DFT results

Formula, Symmetry, System, expt., Functional, Remark, Result
SrMgF₄, "Cmc2₁, orthorhombic", H interstitial defect (Hᵢ), -, r2SCAN with HSE06 band edges, -, transition level (-/+) above Ev 6.30 eV; transition level (-/+) below Ec 2.83 eV
HfRhPtAl, "I4̄m2, tetragonal", -, -, r2SCAN meta-GGA, -, absorptive part of the interband relative permittivity at 0.5 eV 43; absorptive part of the interband relative permittivity at 0.75 eV 30; absorptive part of the interband relative permittivity at 1 eV 27; absorptive part of the interband relative permittivity at 1.25 eV 25; absorptive part of the interband relative permittivity at 1.5 eV 23; absorptive part of the interband relative permittivity at 2 eV 23
Sc₆TeO₁₂, "R3̄, rhombohedral", 600 K, -, r2SCAN meta-GGA, -, median phonon MFP for thermal transport 25 nm; median group speed of heat-conducting phonon modes 4.4 km s⁻¹; τ_median of heat-conducting phonons 4.5 ps
Ba2BiAlO6, Fm-3m, at 600 K, -, r2SCAN meta-GGA, -, percentage ratio of third-order to harmonic forces under classical thermal sampling 23; four-phonon percentage of the total scattering rate of heat-carrying phonons 14; coherences' conductivity κC as a percentage of total lattice thermal conductivity 21
Mn₆CAs₂, "P3̄1m, trigonal", external pressure of 10 GPa, -, r2SCAN meta-GGA, doubtful, C11 165.2 GPa; C12 94.68 GPa; C13 107.0 GPa; C33 156.6 GPa; C44 28.15 GPa
LaYAu₂, "P4/mmm, tetragonal", -, -, r2SCAN meta-GGA, -, electron occupation of the 5d subshell per gold atom 9.6; mean energy of the filled gold 5d states measured from the Fermi level -4.92 eV
ZrPtSi, F-43m, "temperature: 300, bands: hse06, carriers: holes, doping: 19", -, "AMSET (r2SCAN's bands fitted to HSE06's, with spin-orbit coupling)", -, polar optical phonon (POP) fraction of intrinsic hole scattering at 300 K 79 %; polar optical phonon scattering rate of holes in the pure crystal at 300 K 19.6 per ps; AMSET electrical conductivity at 300 K for a hole concentration of 10¹⁹ cm⁻³ 129 S/cm; AMSET-predicted Seebeck coefficient α at nh = 10¹⁹ cm⁻³ and T = 300 K 343 μV/K
Mg₂SiS₄, "P3̄m1, trigonal", "under uniaxial strain of +2% in the [112̄0] direction, other dimensions fixed", -, PBE0, -, theoretical direct band gap 4.013 eV
rhombohedral Bi, "R3̄m, rhombohedral", -, a = 4.546 Å (rhombohedral), B3LYP, -, unit-cell edge length a 4.534 Å; lattice constant c 14.143 Å
BeHgGeS₄, "I4̄, tetragonal", same cell size and shape as BeHgGeSe₄, -, HSE06 hybrid DFT, -, lowest q = 0 optical phonon frequency ν_opt (minus sign if imaginary) 45.08 cm⁻¹
Zr₆CoZn, "I4/mmm, tetragonal", -, -, r2SCAN meta-GGA, -, R(450 nm) 53 %; R(550 nm) 56 %; R(633 nm) 60 %; R(650 nm) 60 %
Y₃Cu₂Ga₇, "C2/m, monoclinic", "neutral missing Cu atom (v_{Cu}), supercell size: 36 atoms, reference: pure elements", -, HSE06 hybrid DFT, doubtful: it includes the strain energy of another functional's geometry, formation energy 0.61 eV
Mn₂B, "I4/mcm, tetragonal", external pressure of 2 GPa, Mn2B (I4/mcm) at ambient pressure: volume = 9.29 Å³/atom (diffraction), DFT (PBEsol), -, V/N 8.5 Å3/atom
La₄CuAl, "P2₁/m, monoclinic", -, -, r2SCAN meta-GGA, -, orbital-resolved DOS at EF for La 5d (eV⁻¹ per La atom) 0.98; orbital-resolved DOS at EF for La 4f (eV⁻¹ per La atom) 0.11; orbital-resolved DOS at EF for Cu 3d (eV⁻¹ per Cu atom) 0.091; orbital-resolved DOS at EF for Al 3p (eV⁻¹ per Al atom) 0.46
PbS, "P6₃/mmc, hexagonal", -, "PbS (NaCl type, Fm-3m): band gap = 0.42 eV (300 K, direct); PbS (rocksalt, Fm-3m): smallest direct gap = 0.41 eV (300 K)", HSE06 hybrid DFT, -, theoretical minimum direct band gap 0.28 eV; theoretical band gap with SOC 0.00 eV
filled skutterudite ThRu₄P₁₂, -, -, -, HSE06+SOC, -, 300 K thermoelectric power (TEP) without doping 288 μV/K; 600 K thermoelectric power (TEP) without doping 137 μV/K; 900 K thermoelectric power (TEP) without doping 92 μV/K